## orthorhombic SrLuAgSe3 (Cmcm, No. 63)
DFT (PBEsol) results
lowest zone-centre optic mode frequency (negative when imaginary): 36.78 cm⁻¹
mean coefficient of linear thermal expansion at room temperature: 17.37 ppm/K
Grüneisen parameter at room temperature: 1.626
isobaric heat capacity at room temperature: 148.98 J/(mol K)
S(298.15 K): 256.56 J/(mol K)

## orthorhombic La3AlS6 (Cmc21, No. 36)
r2SCAN+rVV10 results
molar heat capacity at constant volume at 50 K: 61 J/(mol K)
molar heat capacity at constant volume at 100 K: 138 J/(mol K)
molar heat capacity at constant volume at 200 K: 205 J/(mol K)
molar heat capacity at constant volume at 298 K: 227 J/(mol K)
molar heat capacity at constant volume at 600 K: 243 J/(mol K)
molar heat capacity at constant volume at 1000 K: 247 J/(mol K)

## NiCo2Te4 (Fd-3m)
r2SCAN meta-GGA results
E above hull: 0.0 meV atom⁻¹
cohesive energy: 3.49 eV per atom
DOS at the Fermi level: 0.32 per eV per atom
band value of the electronic specific heat coefficient: 5.25 mJ/(mol K²)
calculated density: 7.78 g/cm^3
ΔE_f with SOC: -0.171 eV per atom

## L12 FePd3
r2SCAN, harmonic, at constant volume results
lattice specific heat at 298 K in the harmonic approximation (r2SCAN): 95.2 J/(mol K)

## orthorhombic LaYIrGa (Amm2, No. 38)
r2SCAN meta-GGA results
E above hull: 76 meV atom⁻¹
cohesive energy: 5.25 eV per atom
DOS at the Fermi level: 0.75 per eV per atom
band value of the electronic specific heat coefficient: 7.08 mJ/(mol K²)
calculated density: 8.39 g/cm^3
ΔE_f with SOC: -0.735 eV per atom

## tetragonal ScAgGa2 (P4/mmm, No. 123)
r2SCAN meta-GGA results
E above hull: 71 meV atom⁻¹
cohesive energy: 3.54 eV per atom
DOS at the Fermi level: 0.46 per eV per atom
band value of the electronic specific heat coefficient: 4.32 mJ/(mol K²)
calculated density: 6.93 g/cm^3

## a-Hf0.57Si0.24Mg0.19O1.81
r2SCAN+rVV10 results
remark: a learned potential made the glass
phonon entropy S_ph (T = 300 K): 2.19 k_B per atom
zero-point vibrational energy: 77.3 meV atom⁻¹

## chalcopyrite LiInSe2
r2SCAN+rVV10 results
molar heat capacity at constant volume at 50 K: 33.6 J/(mol K)
molar heat capacity at constant volume at 100 K: 59.6 J/(mol K)
molar heat capacity at constant volume at 200 K: 84.0 J/(mol K)
molar heat capacity at constant volume at 298 K: 91.6 J/(mol K)
molar heat capacity at constant volume at 600 K: 97.6 J/(mol K)
molar heat capacity at constant volume at 1000 K: 98.8 J/(mol K)
measured: LiInSe2 (Pna21): heat capacity = 95.08 J/(mol K) (295 K, calorimetry)

## La2RhGa5 (Cmcm)
r2SCAN meta-GGA results
E above hull: 120 meV atom⁻¹
cohesive energy: 4.14 eV per atom
DOS at the Fermi level: 0.33 per eV per atom
band value of the electronic specific heat coefficient: 6.24 mJ/(mol K²)
calculated density: 7.23 g/cm^3

## a-C0.51H0.49 (2.213 g/cc)
r2SCAN+rVV10 results
remark: a learned potential made the glass; the glass is under strong stress
phonon entropy S_ph (T = 300 K): 0.428 k_B per atom
zero-point vibrational energy: 253 meV atom⁻¹

## monoclinic VMo2PtS8 (P2/m, No. 10), at the lattice parameters of VMo2PtSe8
PBEsol+DMFT results
linear specific heat coefficient γ: 39.47 mJ/(mol K²)

## La2AlCrO6 (C2/m)
r2SCAN+U results
S_vib at 50 K: 12 J/(mol K)
S_vib at 100 K: 46 J/(mol K)
S_vib at 200 K: 123 J/(mol K)
S_vib at 298 K: 192 J/(mol K)
S_vib at 600 K: 342 J/(mol K)
S_vib at 1000 K: 464 J/(mol K)